β-glycine (aminoacetic acid) (space group P2$_1$, #4) by DFT-HSE06 -> calculated E$_{gap}$ 7.00 eV
C6H16ClIN2Zn (space group C2/c), at 1 GPa by r2SCAN+D4 -> average volume per atom 9.9 Å^3/atom [measured: C6H16ClIN2Zn (C2/c) at ambient pressure: volume 10.90 Å³/atom (100 K, diffraction)]
CsRbAuBr (space group F$\bar{4}$3m, #216), lattice parameters set to CsRbAuI values by OFR2 -> calculated E$_g$^dir 3.429 eV
ScRh$_5$Al$_4$ (space group P4/mmm, #123) by DFT-r2SCAN -> modulus of rigidity 91.5 GPa, elastic modulus 238 GPa, Poisson's ratio σ 0.30, mass density 8.00 g/cm³, B 198 GPa, universal anisotropy factor A$_U$ 0.29
4H-carborundum (space group P6$_3$mc, #186), B incorporated on the C sublattice neighboring F incorporated on the C sublattice by DFT-r2SCAN -> (+2/0) transition level above the valence band 1.06 eV
Ca$_3$Fe$_2$Hf$_2$SiO$_{12}$ (space group I4$_1$/acd, #142) by r2SCAN+U -> modulus of rigidity 68 GPa, elastic modulus 174 GPa
Ba6BiI5 (space group C2/m) by r2SCAN+rVV10 -> nearest-neighbour Ba–Bi distance 3.41 Å, nearest-neighbour Ba–I distance 3.49 Å
Nb$_3$Sb$_2$Te$_5$ (space group I$\bar{4}$3m, #217), Sb-site vacancy, under the most favorable growth conditions for the defect by r2SCAN with HSE06 band edges -> formation energy with the Fermi level at midgap 2.07 eV
HfZrFeCo (space group F$\bar{4}$3m, #216) by DFT-r2SCAN -> normalized volume derivative of the magnetic moment, (V/M)(dM/dV) 2.15, B 144 GPa
AgCu$_2$PS$_4$ (space group Pmn2$_1$, #31) by DFT-r2SCAN -> explicit (electron-phonon) part of the temperature derivative of the energy gap at 300 K -0.28 meV/K, fixed-lattice el-ph contribution to ΔE$_g$(ZPR) -96 meV, fixed-lattice el-ph ΔE$_g$(300 K) including ZPR -138 meV
Am$_2$Sn$_2$O$_7$ (space group Fd$\bar{3}$m, #227) by DFT-r2SCAN -> effective density of states for holes at T = 300 K 1.3e+21 per cm³, spacing between the uppermost valence band and the next one of like spin 0.00 eV, energy spacing ΔE between the α- and β-spin valence-band tops 2.26 eV
BaLa2O4 (space group Cmcm), at 300 K by DFT-r2SCAN -> frequency at 50% cumulative lattice thermal conductivity for 100 nm grains 74 cm-1, frequency at 90% cumulative lattice thermal conductivity for 100 nm grains 172 cm-1
a-Al–Si–Y–O (27.8 at.% Al, 6.9 at.% Si, 3.9 at.% Y and 61.4 at.% O) by r2SCAN+rVV10 (remark: a learned potential made the glass) -> ρ 3.272 g/cm³, Young's modulus E 129.627 GPa, avg. CN of cations 4.709, average distance between bonded atoms 1.857 Å, per-atom formation energy -3.234 eV per atom
Cu$_3$Al (space group I4/mmm, #139) by DFT-r2SCAN -> bare conduction-electron plasma energy E$_p$ 8.66 eV, smallest eigenvalue of the unscreened plasma frequency tensor 8.24 eV, energy of the lowest plasmon mode 17.91 eV, plasmonic FOM (−Re ε/Im ε) at 633 nm 3.8, absorptance averaged over the solar spectrum in the opaque limit 22 %, luminous transmittance of a 10 nm thick film 53 %
La$_2$SnO$_2$ (space group I4/mmm, #139) by r2SCAN, for the best-conducting or the mean polarisation -> lowest plasmon energy (best-conducting or mean polarization) 2.00 eV
MgNiSiO4 (space group Pnma), at 300 K by r2SCAN+U -> phononic part of the thermal conductivity 11 W/m·K, phonon thermal conductivity of the isotopically pure crystal 12 W/m·K, polycrystalline lattice thermal conductivity (100 nm grain size) 7.1 W/m·K, lattice contribution to the thermal diffusivity 4.1 mm²/s, heat capacity at constant volume (C$_v$) 2.77 MJ/(m³ K), anharmonic linewidth/frequency (heat-capacity-weighted, %) 1.2
ZrPd$_3$ (space group Pm$\bar{3}$m, #221), lattice parameters set to TiPd$_3$ values by DFT-PBEsol -> intrinsic resistivity at 300 K 9.0 uOhm cm
P2$_1$/c XeF$_3$(10$\bar{1}$)/R3m Sb$_2$TeSe$_2$(0001) by r2SCAN+rVV10 -> work of separation 0.19 J/m2, shortest nearest-neighbour distance across the interface 3.04 Å
TiPtP (space group Pnma, #62) by DFT-r2SCAN -> (ρλ)_max (worst transport axis) 147 ×10⁻¹⁶ Ω m²
SrSbAsO$_6$ (space group P312, #149) by DD-RSH-CAM -> calculated E$_g$^dir 6.987 eV, median photon energy of the optical transitions 13.93 eV
LuNb$_2$Al$_4$ (space group I4/mmm, #139) by AM05 -> mean density of states in a window of roughly ±0.2 eV centred on E$_F$ 0.487 states/eV per atom
P-43m Cu3TaSe4(100) on P4/nmm SnO(001) by r2SCAN+rVV10 with HSE06 band edges -> VBM of the film relative to the substrate -0.89 eV, CBM of the film relative to the substrate 1.27 eV
K2CdO2 (space group Pbcn), self-trapped electron by DFT-r2SCAN (remark: no self-trapped carrier was found) -> self-trapping energy 0.00 eV
Y$_3$SeS$_2$ (space group Immm, #71) by DFT-r2SCAN -> average atomic basin volume of yttrium from Bader analysis 15.6 Å³, average atomic basin volume of selenium from Bader analysis 30.4 Å³, average atomic basin volume of sulfur from Bader analysis 27.4 Å³